DFT results

Q: What does PBEsol give for A-type La2O3 (at 8 GPa)?
A: The lowest optical phonon at the zone centre (negative if imaginary) is 114.7 cm⁻¹, the mean linear thermal expansion coefficient at 300 K is 7.956 10⁻⁶/K, the mean Grüneisen parameter at 300 K is 1.482, the heat capacity at constant pressure at 300 K is 106.30 J/(mol K) and the entropy at 298.15 K is 119.00 J/(mol K).
In experiments on La2O3 (P-3m1) at ambient pressure, the heat capacity is 108.8 J/(mol K) (298.15 K, evaluated compilation). In experiments on La2O3 (hexagonal, P-3m1) at ambient pressure, the linear thermal expansion coefficient is 11.9 10⁻⁶/K. In experiments on La2O3 (trigonal, P-3m1) at ambient pressure, the standard entropy is 127 J/(mol K).

Task: estimate the PET-OMAD-S (machine-learned potential) result for rock-salt MgTe.
Answer: mean linear thermal expansion coefficient at 300 K 14.36 10⁻⁶/K, mean Grüneisen parameter at 300 K 1.416, heat capacity at constant pressure at 300 K 48.96 J/(mol K) and entropy at 298.15 K 81.08 J/(mol K)
When MgTe (phase not stated) is measured, the standard entropy is 74.5 J/(mol K) (298 K).

Task: estimate the PBEsol result for perovskite-type Rh3LuB.
Answer: lowest optical phonon at the zone centre (negative if imaginary) 114.3 cm⁻¹, mean linear thermal expansion coefficient at 300 K 7.350 10⁻⁶/K, mean Grüneisen parameter at 300 K 1.788, heat capacity at constant pressure at 300 K 111.30 J/(mol K) and entropy at 298.15 K 150.20 J/(mol K)

Task: estimate the PBEsol+DMFT at 600 K result for NaCu3V4O12 (space group Im-3) (double counting: following, kelvin: 600).
Answer: magnetic ions' share of the states at the poorer edge of the gap by DMFT, taken as 0 if there is no gap or a wide band sets it 0.0 % and electronic heat capacity coefficient by DMFT 90 mJ/(mol K²)

Task: estimate the PET-OMAD-S (machine-learned potential) result for rock-salt SnSb (space group Fm-3m).
Answer: mean linear thermal expansion coefficient at 300 K 18.98 10⁻⁶/K, mean Grüneisen parameter at 300 K 2.152, heat capacity at constant pressure at 300 K 50.84 J/(mol K) and entropy at 298.15 K 92.64 J/(mol K)
In the lab, SnSb (phase not stated) shows a linear thermal expansion coefficient of 15.8 10⁻⁶/K (298 K).

Task: estimate the PBEsol result for ordered In0.75Al0.25P (space group P-4m2).
Answer: lowest optical phonon at the zone centre (negative if imaginary) 57.87 cm⁻¹, mean linear thermal expansion coefficient at 300 K 4.098 10⁻⁶/K, mean Grüneisen parameter at 300 K 0.573, heat capacity at constant pressure at 300 K 44.42 J/(mol K) and entropy at 298.15 K 58.98 J/(mol K)

Q: What does PBEsol give for cubic ZnS?
A: The mean linear thermal expansion coefficient at 300 K is 6.297 10⁻⁶/K, the mean Grüneisen parameter at 300 K is 0.777, the heat capacity at constant pressure at 300 K is 45.10 J/(mol K) and the entropy at 298.15 K is 58.60 J/(mol K).
In experiments on it, the linear thermal expansion coefficient is 6.7 10⁻⁶/K (cubic), the Grüneisen parameter is -0.14 (zincblende, low-temperature limit, from thermal expansion), the heat capacity is 46 J/(mol K) (sphalerite) and the standard entropy is 57.7 J/(mol K) (cubic, 298 K).

Q: What does PBE give for purple plague (Al2Au) (space group Fm-3m)?
A: The lowest optical phonon at the zone centre (negative if imaginary) is 218.7 cm⁻¹, the mean linear thermal expansion coefficient at 300 K is 11.44 10⁻⁶/K, the mean Grüneisen parameter at 300 K is 1.734, the heat capacity at constant pressure at 300 K is 70.80 J/(mol K) and the entropy at 298.15 K is 93.63 J/(mol K).

Task: estimate the PBEsol with the coupling to phonons result for SrAlSi (space group P-6m2).
Answer: Sommerfeld coefficient γ 5.34 mJ/(mol K²)
In experiments on SrAlSi (phase not stated), the Sommerfeld coefficient is 5.4 mJ/(mol K²).

Task: estimate the PET-OMAD-S (machine-learned potential) result for perovskite TaKO3 (at 6 GPa).
Answer: lowest optical phonon at the zone centre (negative if imaginary) 137.3 cm⁻¹, mean linear thermal expansion coefficient at 300 K 3.754 10⁻⁶/K, mean Grüneisen parameter at 300 K 0.911, heat capacity at constant pressure at 300 K 100.40 J/(mol K) and entropy at 298.15 K 108.40 J/(mol K)
In the lab, TaKO3 (Pm-3m) at ambient pressure shows a heat capacity of 100 J/(mol K) (powder, 303.15 K, differential scanning calorimetry). In the lab, TaKO3 (cubic perovskite, Pm-3m) at ambient pressure shows a linear thermal expansion coefficient of 6.7 10⁻⁶/K (single crystal) and a Grüneisen parameter of 1.4 (298 K).

Q: What does self-consistent phonons (a learned potential corrected by r2SCAN, on DFT's structure as the potential relaxed it when warm) give for Cu2BaTe2 (space group Pnma) (temperature: 600)?
A: The vibrational entropy at 600 K by SCPH in a potential corrected to r2SCAN is 314.5 J/(mol K) and the anharmonicity σ, without zero-point motion, at 600 K by SCPH in a potential corrected to r2SCAN is 0.49.

Q: What does a learned potential, quasi-harmonic to first order, at constant pressure, on a structure that the potential relaxed and DFT didn't give for Hg2CuPdTm4 (space group P4/mmm)?
A: The heat capacity at constant pressure at 300 K by a learned potential is 201.6 J/(mol K).

Task: estimate the PET-OMAD-S (machine-learned potential) result for NbHfC2 (space group P4/mmm).
Answer: entropy at 298.15 K 75.88 J/(mol K)

Q: What does PBEsol, harmonic, at constant volume give for BeLiBr3 (space group C2/c)?
A: The harmonic heat capacity at 298 K by PBEsol is 112.5 J/(mol K).

Task: estimate the PBEsol result for zinc-blende AlP (space group F-43m).
Answer: mean linear thermal expansion coefficient at 300 K 2.958 10⁻⁶/K, mean Grüneisen parameter at 300 K 0.461, heat capacity at constant pressure at 300 K 41.30 J/(mol K) and entropy at 298.15 K 42.36 J/(mol K)
Experiment gives it a linear thermal expansion coefficient of 4.5 10⁻⁶/K (zinc blende), a heat capacity of 42 J/(mol K) (298 K) and a standard entropy of 11.3 cal/(mol K) (298 K).

Task: estimate the r2SCAN, quasi-harmonic to first order, at constant pressure, with the electrons' part, if any result for Cu2BaS2 (space group P-3m1).
Answer: heat capacity at constant pressure at 300 K by r2SCAN 125.5 J/(mol K)

Q: What does PBEsol, harmonic give for Al3HfScC4 (space group P63mc)?
A: The ratio of the lowest phonon gap's upper edge to its lower (1 if there is no gap) by PBEsol is 1.01, the zero-point energy by PBEsol is 77.3 meV per atom and the vibrational entropy at 298 K by PBEsol is 146.7 J/(mol K).

Q: What does PET-OMAD-S (machine-learned potential) give for face-centered cubic Au?
A: The mean linear thermal expansion coefficient at 300 K is 16.79 10⁻⁶/K, the mean Grüneisen parameter at 300 K is 3.369, the heat capacity at constant pressure at 300 K is 25.78 J/(mol K) and the entropy at 298.15 K is 48.51 J/(mol K).
As measured, it has a linear thermal expansion coefficient of 14.2 10⁻⁶/K (annealed), a Grüneisen parameter of 2.95 (fcc, 298 K), a heat capacity of 25.4 J/(mol K) (298.15 K, evaluated compilation) and a standard entropy of 47.4 J/(mol K) (298.15 K, evaluated compilation).

Q: What does PBEsol, harmonic, at constant volume give for In2S3 (space group I41md) (element: In)?
A: The harmonic heat capacity at 298 K by PBEsol is 114.0 J/(mol K).
When In2S3 (tetragonal, I41/amd) is measured, the heat capacity is 114.6 J/(mol K) (powder, 298.15 K, Tian-Calvet and relaxation calorimetry).

Q: What does PBEsol, harmonic, at constant volume give for Li2OsSi (space group P4/nmm)?
A: The harmonic heat capacity at 298 K by PBEsol is 82.8 J/(mol K).

Task: estimate the PBEsol result for AuCu3-type ScIn3 (space group Pm-3m).
Answer: lowest optical phonon at the zone centre (negative if imaginary) 90.40 cm⁻¹, mean linear thermal expansion coefficient at 300 K 18.91 10⁻⁶/K, mean Grüneisen parameter at 300 K 2.019, heat capacity at constant pressure at 300 K 101.72 J/(mol K) and entropy at 298.15 K 169.84 J/(mol K)

Task: estimate the r2SCAN, harmonic result for RhTaGe (space group Pnma) (element: Ge).
Answer: ratio of the lowest phonon gap's upper edge to its lower (1 if there is no gap) by r2SCAN 1.08, zero-point energy by r2SCAN 32.4 meV per atom, vibrational entropy at 298 K by r2SCAN 97.8 J/(mol K), mean frequency of Ge's vibrations by r2SCAN 227 cm⁻¹, mean force constant of Ge by r2SCAN 241 N/m and root-mean-square displacement of Ge along one axis at 0 K by r2SCAN 0.035 Å

Q: What does PET-OMat, harmonic, at constant volume, on a structure that the potential relaxed and DFT didn't give for Fe4ZnCaLi4O10 (space group P1)?
A: The harmonic heat capacity at 298 K by a learned potential is 386 J/(mol K).

Task: estimate the PET-OMAD-S (machine-learned potential) result for Au3Li (space group Pm-3m).
Answer: lowest optical phonon at the zone centre (negative if imaginary) 90.77 cm⁻¹, mean linear thermal expansion coefficient at 300 K 15.38 10⁻⁶/K, mean Grüneisen parameter at 300 K 2.229, heat capacity at constant pressure at 300 K 97.08 J/(mol K) and entropy at 298.15 K 154.44 J/(mol K)